Q: What does PBEsol+DMFT at 600 K with a fixed double counting give for Ti2ZnN (Cmcm)?
A: The magnetic-ion share of the DMFT DOS at the gap edge where that share is smaller (0 if gapless or if a wide band sets the gap) is 0.00 % and the electronic heat capacity coefficient by DMFT is 6.08 mJ/(mol K²).

Task: estimate the r2SCAN+rVV10 result for amorphous ZrHfNbAlOx (Zr:Hf:Nb:Al = 36:26:23:15) (remark: a learned potential made the glass).
Answer: vibrational entropy S_vib at 300 K 2.20 k_B per atom and ZPE 72.3 meV per atom

Q: What does r2SCAN give for Co3Ni (No. 25)?
A: The E above hull is 22 meV per atom, the cohesive energy (E_coh) is 4.71 eV per atom, the DOS(EF) is 0.79 per eV per atom, the γ_band is 7.48 mJ/(mol K²) and the crystal density is 9.22 g/cc.

Q: What does r2SCAN, harmonic, at constant volume give for CaAg2Al3 (No. 191)?
A: The isochoric heat capacity at 298 K from r2SCAN harmonic lattice dynamics is 139.2 J/(mol K).

Task: estimate the r2SCAN+rVV10 result for NiAgSb6 (No. 12).
Answer: E above hull 89 meV per atom, cohesive energy (E_coh) 3.10 eV per atom, DOS(EF) 0.48 per eV per atom, γ_band 9.12 mJ/(mol K²), crystal density 7.06 g/cc and ΔEf with SOC 0.013 eV per atom

Task: estimate the PBEsol+DMFT result for V4AuAsO2 (No. 187) (same cell size and shape as Ti4AuAsO2).
Answer: electronic specific heat coefficient 42.040 mJ/(mol K²)

Task: estimate the PBEsol result for CaHfN2 (No. 166).
Answer: lowest zone-centre optic mode frequency (negative when imaginary) 140.7 cm-1, mean coefficient of linear thermal expansion at T = 300 K 8.167 ppm/°C, linear thermal expansion coefficient perpendicular to the c axis at 300 K 8.045 ppm/°C, CTE ∥ c at 300 K 8.412 ppm/°C, Grüneisen constant γ at 300 K 1.737 and heat capacity at constant pressure (300 K) 80.00 J/(mol K)

Task: estimate the r2SCAN result for TiNi15Sn4 (No. 123).
Answer: E above hull 5 meV per atom, cohesive energy (E_coh) 4.57 eV per atom, DOS(EF) 0.47 per eV per atom, γ_band 22.0 mJ/(mol K²), crystal density 9.47 g/cc and ΔEf with SOC -0.195 eV per atom

Q: What does first-order quasi-harmonic phonons in HSE06 (with r2SCAN's k-mesh correction) give for fluorite-type nickel disilicide (NiSi2)?
A: The HSE06 direction-averaged linear CTE at 300 K is 10.0 ppm/°C, the HSE06 average coefficient of linear thermal expansion between 300 and 1000 K is 11.2 ppm/°C, the thermodynamic Grüneisen parameter at 300 K calculated with the HSE06 hybrid functional is 1.73, the rate of pressure rise with temperature at constant volume (HSE06, 300 K) is 4.73 MPa/K, the Reuss bulk modulus BR at 300 K (HSE06) is 154.8 GPa and the HSE06 isobaric heat capacity at 300 K is 65.7 J/(mol K).
As measured, it has a linear thermal expansion coefficient of 12.06 10⁻⁶/K.

Q: What does r2SCAN+rVV10, harmonic give for Ga2CrTe4 (No. 164)?
A: The r2SCAN ratio of the top to the bottom of the first phonon gap (1 if gapless) is 1.2, the DFT-r2SCAN zero point energy is 23.2 meV per atom and the vibrational entropy S_vib at 298 K (r2SCAN) is 298.2 J/(mol K).

Task: estimate the PBEsol+DMFT result for Ti3MnPd4 (No. 123).
Answer: electronic specific heat coefficient 15.160 mJ/(mol K²)

Q: What does PBEsol+DMFT give for WRu4NiAl2 (R-3m)?
A: The electronic specific heat coefficient is 16.144 mJ/(mol K²).

Task: estimate the r2SCAN result for Eu4Mg4Fe3H22 (No. 215).
Answer: E above hull 0.0 meV per atom, cohesive energy (E_coh) 2.93 eV per atom, DOS(EF) 0.08 per eV per atom, γ_band 6.3 mJ/(mol K²) and crystal density 4.79 g/cc

Task: estimate the PBEsol+DMFT result for LaGdLu2Co4Si4 (Imm2).
Answer: electronic specific heat coefficient 20.52 mJ/(mol K²)

Q: What does r2SCAN give for Mn2Fe21B6 (No. 225)?
A: The E above hull is 52 meV per atom, the cohesive energy (E_coh) is 5.00 eV per atom, the DOS(EF) is 0.69 per eV per atom, the γ_band is 47.3 mJ/(mol K²) and the crystal density is 7.35 g/cc.

Task: estimate the PBEsol+DMFT result for WRuN2 (P3m1).
Answer: electronic specific heat coefficient 6.756 mJ/(mol K²)

Q: What does PBEsol+DMFT give for a sheet of VSe2 (Cmce) (2 layers)?
A: The electronic specific heat coefficient is 16.764 mJ/(mol K²).

Task: estimate the PBEsol+DMFT result for Hf4VN4 (I4/m).
Answer: electronic specific heat coefficient 12.150 mJ/(mol K²)

Q: What does r2SCAN give for wurtzite-derived beryllium silicon nitride (BeSiN2)?
A: The volume V at T = 300 K is 8.43 A^3/atom, the density ρ at T = 300 K is 3.21 g/cc, the bulk modulus without zero-point or thermal effects is 236 GPa, the B(0 K) is 228 GPa, the B(300 K) is 227 GPa and the heat capacity at constant pressure (T = 300 K) is 51.2 J/(mol K).
Experiment gives it a volume of 8.36 Å³/atom (diffraction) and a density of 3.24 g/cm³ (298 K, X-ray).

Q: What does r2SCAN+rVV10 give for Na3ReBr8 (No. 21)?
A: The E above hull is 80 meV per atom, the cohesive energy (E_coh) is 2.94 eV per atom, the DOS(EF) is 0.37 per eV per atom, the γ_band is 10.3 mJ/(mol K²), the crystal density is 4.18 g/cc and the ΔEf with SOC is -0.994 eV per atom.

Task: estimate the PBEsol+DMFT result for Hf3VFe4 (No. 123).
Answer: electronic specific heat coefficient 26.728 mJ/(mol K²)

Task: estimate the PBEsol+DMFT result for Pt2NiSi3 (No. 160).
Answer: electronic specific heat coefficient 6.000 mJ/(mol K²)

Task: estimate the r2SCAN+U+rVV10 result for cesium chromium trichloride (CsCrCl3) (No. 15).
Answer: vibrational entropy at 50 K 34.0 J/(mol K), vibrational entropy at 100 K 82.5 J/(mol K), vibrational entropy at 200 K 152.5 J/(mol K), vibrational entropy at 298 K 198.5 J/(mol K), vibrational entropy at 600 K 283.5 J/(mol K) and vibrational entropy at 1000 K 346.5 J/(mol K)

Q: What does r2SCAN give for CaTm2S4 (No. 62)?
A: The isochoric heat capacity CV at T = 50 K is 41.3 J/(mol K), the isochoric heat capacity CV at T = 100 K is 98.7 J/(mol K), the isochoric heat capacity CV at T = 200 K is 147.7 J/(mol K), the isochoric heat capacity CV at T = 298 K is 161.0 J/(mol K), the isochoric heat capacity CV at T = 600 K is 171.5 J/(mol K) and the isochoric heat capacity CV at T = 1000 K is 173.6 J/(mol K).